Calculated properties

Calculations on trigonal Sc3TiC2Se2 (space group #156) with r²SCAN yield a plasma energy ħω_p of 2.61 eV, an RMS Fermi velocity of 3.38 ×10⁵ m/s, a ρ0 × λ of 25.0 ×10⁻¹⁶ Ω m², a lowest free-carrier plasma energy of 0.59 eV, a max. plasma freq. of 3.17 eV and a best-axis ρλ of 17.1 ×10⁻¹⁶ Ω m².
With r²SCAN, we obtain for V3Mo3Ru (space group P21/m) a plasma energy ħω_p of 4.96 eV, an RMS Fermi velocity of 5.04 ×10⁵ m/s, a ρ0 × λ of 10.8 ×10⁻¹⁶ Ω m², a lowest free-carrier plasma energy of 4.76 eV, a max. plasma freq. of 5.23 eV and a best-axis ρλ of 9.36 ×10⁻¹⁶ Ω m².
With r²SCAN, we obtain for cubic Nb3Ni3C (space group #227) a plasma energy ħω_p of 2.73 eV, an RMS Fermi velocity of 2.02 ×10⁵ m/s, a ρ0 × λ of 14.3 ×10⁻¹⁶ Ω m² and a transport spin polarization Pt of 25 %.
With r²SCAN, we obtain for Ti5NbAl2 (space group I4/mmm) a plasma energy ħω_p of 3.11 eV, an RMS Fermi velocity of 3.07 ×10⁵ m/s, a ρ0 × λ of 16.3 ×10⁻¹⁶ Ω m², a lowest free-carrier plasma energy of 1.64 eV, a max. plasma freq. of 3.63 eV and a best-axis ρλ of 12.2 ×10⁻¹⁶ Ω m².
With r²SCAN, we obtain for tetragonal Ni15RhGe4 (space group #123) a plasma energy ħω_p of 2.33 eV, an RMS Fermi velocity of 1.85 ×10⁵ m/s, a ρ0 × λ of 20.7 ×10⁻¹⁶ Ω m², a lowest free-carrier plasma energy of 1.65 eV, a max. plasma freq. of 2.60 eV and a best-axis ρλ of 16.9 ×10⁻¹⁶ Ω m².
With r2SCAN+U, we obtain for Cu4MnCl6F (space group F-43m) a plasma energy ħω_p of 0.68 eV, an RMS Fermi velocity of 0.74 ×10⁵ m/s, a ρ0 × λ of 95.1 ×10⁻¹⁶ Ω m² and a transport spin polarization Pt of 100 %.
Experimentally, EuIr2Si2 (I4/mmm) has a plasma energy of 3 eV (single crystal, infrared reflectivity). Calculations on tetragonal EuIr2Si2 (space group #139) with r²SCAN yield a plasma energy ħω_p of 3.19 eV, an RMS Fermi velocity of 3.67 ×10⁵ m/s, a ρ0 × λ of 18.9 ×10⁻¹⁶ Ω m², a lowest free-carrier plasma energy of 2.80 eV, a max. plasma freq. of 3.85 eV and a best-axis ρλ of 13.1 ×10⁻¹⁶ Ω m².
Calculations on monoclinic ordered AgTe0.5S1.5 (space group #15) with r²SCAN yield a plasma energy ħω_p of 0.35 eV, an RMS Fermi velocity of 2.08 ×10⁵ m/s, a ρ0 × λ of 906 ×10⁻¹⁶ Ω m², a lowest free-carrier plasma energy of 0.22 eV, a max. plasma freq. of 0.47 eV and a best-axis ρλ of 588 ×10⁻¹⁶ Ω m².
Calculations on cubic ScTiIrZn (space group #216) with r²SCAN yield a plasma energy ħω_p of 2.34 eV, an RMS Fermi velocity of 2.59 ×10⁵ m/s and a ρ0 × λ of 24.9 ×10⁻¹⁶ Ω m².
With r²SCAN, we obtain for tetragonal Ti2VIr2CuAl2 (space group #115) a plasma energy ħω_p of 2.43 eV, an RMS Fermi velocity of 3.80 ×10⁵ m/s, a ρ0 × λ of 35.6 ×10⁻¹⁶ Ω m², a lowest free-carrier plasma energy of 2.42 eV, a max. plasma freq. of 2.44 eV and a best-axis ρλ of 34.1 ×10⁻¹⁶ Ω m².
Calculations on rhombohedral MnFe3Si4 (space group #146) with r²SCAN yield a plasma energy ħω_p of 1.76 eV, an RMS Fermi velocity of 1.55 ×10⁵ m/s, a ρ0 × λ of 28.4 ×10⁻¹⁶ Ω m², a lowest free-carrier plasma energy of 1.65 eV, a max. plasma freq. of 1.81 eV and a best-axis ρλ of 26.2 ×10⁻¹⁶ Ω m².
Calculations on SrAu6Al3 (space group P1) with r²SCAN yield a plasma energy ħω_p of 3.92 eV, an RMS Fermi velocity of 6.29 ×10⁵ m/s, a ρ0 × λ of 21.4 ×10⁻¹⁶ Ω m², a lowest free-carrier plasma energy of 3.63 eV, a max. plasma freq. of 4.11 eV and a best-axis ρλ of 19.8 ×10⁻¹⁶ Ω m².
With r²SCAN, we obtain for Zr2Ni5Ir (space group Pbam) a plasma energy ħω_p of 3.16 eV, an RMS Fermi velocity of 3.04 ×10⁵ m/s, a ρ0 × λ of 18.5 ×10⁻¹⁶ Ω m², a lowest free-carrier plasma energy of 2.82 eV, a max. plasma freq. of 3.44 eV and a best-axis ρλ of 15.9 ×10⁻¹⁶ Ω m².
Calculations on monoclinic Pd8Cu2Te (space group #12) with r²SCAN yield a plasma energy ħω_p of 3.61 eV, an RMS Fermi velocity of 3.93 ×10⁵ m/s, a ρ0 × λ of 16.2 ×10⁻¹⁶ Ω m², a lowest free-carrier plasma energy of 3.20 eV, a max. plasma freq. of 3.91 eV and a best-axis ρλ of 14.6 ×10⁻¹⁶ Ω m².
Calculations on tetragonal Ti8NiCu3 (space group #123) with r²SCAN yield a plasma energy ħω_p of 2.87 eV, an RMS Fermi velocity of 2.97 ×10⁵ m/s, a ρ0 × λ of 20.3 ×10⁻¹⁶ Ω m², a lowest free-carrier plasma energy of 2.47 eV, a max. plasma freq. of 3.05 eV and a best-axis ρλ of 16.9 ×10⁻¹⁶ Ω m².
With r²SCAN, we obtain for Ca2RhC2 (space group P-3m1) a plasma energy ħω_p of 3.31 eV, an RMS Fermi velocity of 4.51 ×10⁵ m/s, a ρ0 × λ of 22.5 ×10⁻¹⁶ Ω m², a lowest free-carrier plasma energy of 2.22 eV, a max. plasma freq. of 4.78 eV and a best-axis ρλ of 12.0 ×10⁻¹⁶ Ω m².
With r²SCAN, we obtain for La2Rh3Al9 (space group C2/c) a plasma energy ħω_p of 2.93 eV, an RMS Fermi velocity of 3.85 ×10⁵ m/s, a ρ0 × λ of 23.6 ×10⁻¹⁶ Ω m², a lowest free-carrier plasma energy of 2.17 eV, a max. plasma freq. of 3.42 eV and a best-axis ρλ of 18.1 ×10⁻¹⁶ Ω m².
With r²SCAN, we obtain for hexagonal Ti2Ni12P7 (space group #174) a plasma energy ħω_p of 1.31 eV, an RMS Fermi velocity of 1.36 ×10⁵ m/s, a ρ0 × λ of 43.6 ×10⁻¹⁶ Ω m², a lowest free-carrier plasma energy of 1.12 eV, a max. plasma freq. of 1.62 eV and a best-axis ρλ of 28.2 ×10⁻¹⁶ Ω m².
Calculations on Ni9Ga2Al (space group P4/mmm) with r²SCAN yield a plasma energy ħω_p of 3.98 eV, an RMS Fermi velocity of 3.69 ×10⁵ m/s, a ρ0 × λ of 12.8 ×10⁻¹⁶ Ω m², a lowest free-carrier plasma energy of 3.75 eV, a max. plasma freq. of 4.10 eV and a best-axis ρλ of 12.2 ×10⁻¹⁶ Ω m².
With r²SCAN, we obtain for tetragonal HfCo4Al8 (space group #139) a plasma energy ħω_p of 3.18 eV, an RMS Fermi velocity of 3.19 ×10⁵ m/s, a ρ0 × λ of 17.0 ×10⁻¹⁶ Ω m², a lowest free-carrier plasma energy of 2.98 eV, a max. plasma freq. of 3.28 eV and a best-axis ρλ of 16.4 ×10⁻¹⁶ Ω m².
Calculations on Au3In2Sn2 (space group C2/m) with r²SCAN yield a plasma energy ħω_p of 6.57 eV, an RMS Fermi velocity of 10.6 ×10⁵ m/s, a ρ0 × λ of 12.7 ×10⁻¹⁶ Ω m², a lowest free-carrier plasma energy of 5.22 eV, a max. plasma freq. of 7.18 eV and a best-axis ρλ of 10.9 ×10⁻¹⁶ Ω m².
With r²SCAN, we obtain for orthorhombic Zr4GeC2 (space group #63) a plasma energy ħω_p of 3.22 eV, an RMS Fermi velocity of 3.85 ×10⁵ m/s, a ρ0 × λ of 19.2 ×10⁻¹⁶ Ω m², a lowest free-carrier plasma energy of 2.77 eV, a max. plasma freq. of 3.78 eV and a best-axis ρλ of 14.1 ×10⁻¹⁶ Ω m².
With r²SCAN, we obtain for orthorhombic Sr2Pt8P (space group #38) a plasma energy ħω_p of 3.55 eV, an RMS Fermi velocity of 4.79 ×10⁵ m/s, a ρ0 × λ of 19.7 ×10⁻¹⁶ Ω m², a lowest free-carrier plasma energy of 2.63 eV, a max. plasma freq. of 4.59 eV and a best-axis ρλ of 12.1 ×10⁻¹⁶ Ω m².
With r²SCAN, we obtain for monoclinic Mg5Ag2Ga12 (space group #12) a plasma energy ħω_p of 4.86 eV, an RMS Fermi velocity of 7.40 ×10⁵ m/s, a ρ0 × λ of 16.3 ×10⁻¹⁶ Ω m², a lowest free-carrier plasma energy of 4.51 eV, a max. plasma freq. of 5.11 eV and a best-axis ρλ of 15.0 ×10⁻¹⁶ Ω m².
Calculations on Y4Mg7Si6 (space group C2/m) with r²SCAN yield a plasma energy ħω_p of 2.35 eV, an RMS Fermi velocity of 3.41 ×10⁵ m/s, a ρ0 × λ of 33.4 ×10⁻¹⁶ Ω m², a lowest free-carrier plasma energy of 1.71 eV, a max. plasma freq. of 3.01 eV and a best-axis ρλ of 22.6 ×10⁻¹⁶ Ω m².
With r²SCAN, we obtain for orthorhombic La3IrIn (space group #65) a plasma energy ħω_p of 2.49 eV, an RMS Fermi velocity of 3.63 ×10⁵ m/s, a ρ0 × λ of 30.6 ×10⁻¹⁶ Ω m², a lowest free-carrier plasma energy of 1.81 eV, a max. plasma freq. of 2.95 eV and a best-axis ρλ of 21.6 ×10⁻¹⁶ Ω m².
Calculations on ScMo2Al (space group F-43m) with r²SCAN yield a plasma energy ħω_p of 0.76 eV, an RMS Fermi velocity of 3.66 ×10⁵ m/s and a ρ0 × λ of 350 ×10⁻¹⁶ Ω m².
With r²SCAN, we obtain for tetragonal ScZr2SnC (space group #123) a plasma energy ħω_p of 3.59 eV, an RMS Fermi velocity of 3.94 ×10⁵ m/s, a ρ0 × λ of 15.8 ×10⁻¹⁶ Ω m², a lowest free-carrier plasma energy of 3.48 eV, a max. plasma freq. of 3.80 eV and a best-axis ρλ of 13.8 ×10⁻¹⁶ Ω m².
With r2SCAN+rVV10, we obtain for rhombohedral K4LiCe3Se8 (space group #166) a plasma energy ħω_p of 0.10 eV, an RMS Fermi velocity of 0.09 ×10⁵ m/s, a ρ0 × λ of 495 ×10⁻¹⁶ Ω m², a lowest free-carrier plasma energy of 0.01 eV, a max. plasma freq. of 0.13 eV and a best-axis ρλ of 333 ×10⁻¹⁶ Ω m².
With r²SCAN, we obtain for YPt2In3 (space group P6/mmm) a plasma energy ħω_p of 5.53 eV, an RMS Fermi velocity of 8.12 ×10⁵ m/s, a ρ0 × λ of 14.2 ×10⁻¹⁶ Ω m², a lowest free-carrier plasma energy of 5.42 eV, a max. plasma freq. of 5.74 eV and a best-axis ρλ of 14.2 ×10⁻¹⁶ Ω m².
With r²SCAN, we obtain for cubic ScIr7 (space group #225) a plasma energy ħω_p of 7.37 eV, an RMS Fermi velocity of 6.62 ×10⁵ m/s and a ρ0 × λ of 6.81 ×10⁻¹⁶ Ω m².
Calculations on tetragonal La2PdZn4Ga3 (space group #115) with r²SCAN yield a plasma energy ħω_p of 4.23 eV, an RMS Fermi velocity of 6.17 ×10⁵ m/s, a ρ0 × λ of 18.3 ×10⁻¹⁶ Ω m², a lowest free-carrier plasma energy of 4.13 eV, a max. plasma freq. of 4.29 eV and a best-axis ρλ of 17.6 ×10⁻¹⁶ Ω m².